Computed values

| Compound | Symmetry | Case | Method | Result | measured |
|---|---|---|---|---|---|
| HfTaCN | P3m1, trigonal | fixed HfZrCN cell | PBEsol | ρλ perpendicular to the c-axis 34.19 10⁻¹⁶ Ω m²; (ρλ)_c 12.68 10⁻¹⁶ Ω m² | - |
| antiperovskite Ca3NSb | - | uniaxial strain ε = +0.8% along [001] | PET-OMAD-S (machine-learned potential) | average volume per atom 22 Å^3/atom | unstrained Ca3NSb (Pm-3m): volume = 22.87 Å³/atom (diffraction) |